Simulation summary

We ran r²SCAN+rVV10 on RbAuI2Br (C2/m) and found that its average Rb Bader charge is 0.86 e, its average Au Bader charge is 0.16 e, its average I Bader charge is -0.28 e and its average Br Bader charge is -0.47 e.

We ran r²SCAN+rVV10 on the thallium neptunium selenide Tl$_{3}$NpSe$_{4}$ (C2/c) and found that its energy above the convex hull is 42 meV/atom, its cohesive energy is 3.71 eV/atom, its crystal density is 8.15 g/cm³ and its E$_{form}$ (SOC) is -0.800 eV/atom.

We ran r²SCAN+U on CaLaCrTiO$_{6}$ (Pc) (at a temperature of 300 K) and found that its frequency at 50% cumulative lattice thermal conductivity for 100 nm grains is 77 cm-1 and its frequency at 90% cumulative lattice thermal conductivity for 100 nm grains is 353 cm-1.

When the potassium lithium technetium bromide KLiTcBr$_{6}$ (P-31c) is calculated with HSE06, the calculated minimum direct energy gap is 2.87 eV.

We ran r²SCAN on MgNiPdIn intermetallic (F-43m) and found that its color coordinate L* is 78, its a* coordinate in CIELAB color space is -6, its CIELAB b* is 8 and its CIELAB chroma is 10.

When a copper-on-indium antisite (Cu$_{In}$) in CuIn$_{2}$PS$_{2}$ (I-4m2) (growth conditions most conducive to defect formation) is calculated with r²SCAN with HSE06 band edges (remark: further charges may be stable), the formation energy (E$_{F}$ = E$_{g}$/2) is 1.56 eV.

We ran r²SCAN on La$_{3}$Al$_{5}$O$_{12}$ garnet (at a temperature of 600 K) and found that its median phonon mean free path for heat conduction is 75 nm, its median group velocity of heat-carrying phonons is 3.8 km s⁻¹ and its median lifetime of the phonons responsible for heat conduction is 14 ps.

We ran r²SCAN on the (191) surface of Ni2Pd4Pt3 (Cmmm) and found that its E$_{vac}$ − E$_{F}$ is 5.2 eV.

We ran r²SCAN+rVV10 on the yttrium copper telluride YCu$_{2}$Te$_{3}$ (C2/m) and found that its elastic constant C$_{11}$ is 62.8 GPa, its elastic constant C$_{12}$ is 23.9 GPa, its elastic constant C$_{13}$ is 36.7 GPa, its elastic constant C$_{22}$ is 61.5 GPa, its elastic constant C$_{23}$ is 26.6 GPa and its elastic constant C$_{33}$ is 55.8 GPa.

When GaAl$_{3}$B$_{4}$CN$_{7}$ (P1) (long dopant–dopant distance) is calculated with HSE06 (remark: doubtful: it includes the strain energy of another functional's geometry), the pair association energy (negative favors association) is -1.731 eV.

We ran r²SCAN on the (1 1 0) face of MgRuAl$_{2}$ intermetallic (Fm-3m) (remark: on (110), next to Ru) and found that its H$_{2}$ dissociated-state energy with the fragments next to each other (r2SCAN meta-GGA) is -0.57 eV.

We ran r²SCAN+rVV10 on the magnesium cadmium selenide MgCd$_{4}$Se$_{5}$ (I-4) (at a temperature of 300 K) and found that its lattice thermal conductivity along the a axis within a single 100 nm grain is 1.8 W m-1 K-1, its lattice thermal conductivity along the b axis within a single 100 nm grain is 1.8 W m-1 K-1 and its phonon thermal conductivity in the c direction inside one 100 nm grain is 1.7 W m-1 K-1.

We ran r²SCAN on Fe3Co3Ga2 (Pmmm) and found that its total magnetic moment per atom is 1.5 μB per atom.

We ran r²SCAN+rVV10 on the copper gold telluride CuAuTe (C2/m) and found that its occupation n_5p per Te atom is 4.4 and its centre of gravity of the occupied Te 5p states with respect to the Fermi energy is -3.38 eV.

When TiWMn2 (P4/mmm) is calculated with r²SCAN, the reflectance at 450 nm is 63 %, the reflectance at 550 nm is 64 %, the reflectance at 633 nm is 62 % and the reflectance at 650 nm is 62 %.

We ran HSE06 on inverse trirutile V$_{2}$WO$_{6}$ and found that its calculated minimum direct energy gap is 2.26 eV and its calculated SOC-corrected band gap is 2.18 eV.

When BaV6O11 (Cmcm) is calculated with r²SCAN+U, the B$_{0}$ is 188 GPa.

When the lanthanum cobalt nickel oxide La$_{2}$CoNiO$_{6}$ (R-3) is calculated with HSE06, the largest atomic spin magnetic moment is 1.653 Bohr magnetons.

We ran r²SCAN on the magnesium hafnium boride Mg$_{3}$Hf$_{5}$B$_{8}$ (P-6m2) and found that its heat of formation is -0.8 eV/atom.

In experiments on Ga2Se3 (Cc), the band gap is 1.98 eV (β, 300 K, electrical) and the band gap is 2.28 eV (optical absorption edge). When monoclinic Ga$_{2}$Se$_{3}$ is calculated with GW (G0W0@r²SCAN), the calculated minimum direct energy gap is 2.45 eV, the renormalisation factor Z at the valence-band maximum is 0.76, the quasiparticle residue at the bottom of the conduction band is 0.79, the calculated SOC-corrected band gap is 2.41 eV and the calculated spin-orbit-corrected direct band-gap energy is 2.41 eV.

When CBi$_{2}$ (P-3m1) is calculated with r²SCAN+rVV10, the volume is 27 Å^3/atom.

When n-type carriers in Sr$_{3}$BN$_{3}$ (P4/mmm) is calculated with HSE06 + spin-orbit coupling, the thermopower S with 1e+18 carriers/cm³ at 900 K is -505 μV/K, the thermopower S with 1e+19 carriers/cm³ at 900 K is -310 μV/K and the thermopower S with 1e+20 carriers/cm³ at 900 K is -136 μV/K.

When fluorine at an interstitial site next to carbon replacing silicon (F$_{i}$–C$_{Si}$) in zincblende SiGe (F-43m) (long-range-ordered alloy) is calculated with HSE06 (remark: C_Si–F_i(-1) can rearrange into a lower defect), the total magnetization for charge state q = -1 is 0 Bohr magnetons.

When the barium bismuth oxide BaBi$_{2}$O$_{4}$ (C2/m) is calculated with r²SCAN+rVV10, the max. phonon frequency is 671 cm-1, the highest zone-centre LO frequency is 671 cm-1, the DOS-weighted average phonon frequency ω$_{av}$ is 252 cm-1, the Debye temperature θ$_{D}$ from the average phonon frequency is 483 K, the largest gap in the phonon spectrum is 24 cm-1 and the zero-point vibrational energy (ZPVE) is 46.8 meV/atom.